Computed values

Task: estimate the GGA-PBEsol result for NaLuS2 (space group No. 166) (compare: mixture).
Answer: GGA-PBEsol atomic volume 21.13 Å³ per atom and PBEsol formation energy -1.853 eV/atom
When NaLuS2 (R-3m) is measured, the volume is 21.69 Å³/atom (300 K, diffraction).